When Nb$_2$SnC MAX phase is calculated with r²SCAN0, the G$_{iso}$ is 103 GPa, the E$_{iso}$ is 261 GPa, the Poisson coefficient ν in the isotropic approximation is 0.271, the single-crystal elastic constant C11 is 301 GPa, the single-crystal elastic constant C12 is 116 GPa and the single-crystal elastic constant C13 is 144 GPa. As measured, Nb2SnC (P63/mmc) has a Young's modulus of 216 GPa (211 MAX phase).

We ran DFT (LDA) on hcp Dy (P63/mmc) and found that its G$_{iso}$ is 26.1 GPa, its E$_{iso}$ is 66.0 GPa, its Poisson coefficient ν in the isotropic approximation is 0.265, its single-crystal elastic constant C11 is 81.2 GPa, its single-crystal elastic constant C12 is 24.5 GPa and its single-crystal elastic constant C13 is 29.9 GPa. In the lab, Dy (P63/mmc) shows a shear modulus of 25.4 GPa (low reliability), a Young's modulus of 63.1 GPa (hcp), a Poisson's ratio of 0.247 (polycrystal, 295 K), a C11 of 74 GPa (295 K, measured values compiled by Hearmon), a C12 of 25.5 GPa (hexagonal, single crystal, 298 K) and a C13 of 21.8 GPa (single crystal).

When hexagonal Cs$_2$W$_3$O$_9$(TeO$_3$) (#173) is calculated with vdW-DF3-opt2, the G$_{iso}$ is 32.8 GPa, the E$_{iso}$ is 83.2 GPa, the Poisson coefficient ν in the isotropic approximation is 0.269, the single-crystal elastic constant C11 is 163 GPa, the single-crystal elastic constant C12 is 61.5 GPa and the single-crystal elastic constant C13 is 32.0 GPa.

When tetragonal Mn$_3$O$_4$ (#141) is calculated with rVV10, the G$_{iso}$ is 41.5 GPa, the E$_{iso}$ is 112 GPa, the Poisson coefficient ν in the isotropic approximation is 0.353, the single-crystal elastic constant C11 is 237 GPa, the single-crystal elastic constant C12 is 91.3 GPa and the single-crystal elastic constant C13 is 95.3 GPa.

We ran vdW-DF3-opt2 on layered perovskite Sr$_2$RuO$_4$ and found that its G$_{iso}$ is 69.8 GPa, its E$_{iso}$ is 180 GPa, its Poisson coefficient ν in the isotropic approximation is 0.291, its single-crystal elastic constant C11 is 260 GPa, its single-crystal elastic constant C12 is 124 GPa and its single-crystal elastic constant C13 is 72.3 GPa. In experiments on it, the shear modulus is 66.79 GPa (single crystal, 295 K), the C11 is 235 GPa (single crystal, 4 K, pulse-echo ultrasound), the C12 is 128 GPa (single crystal, 4 K, pulse-echo ultrasound) and the C13 is 71 GPa (300 K, resonant ultrasound spectroscopy).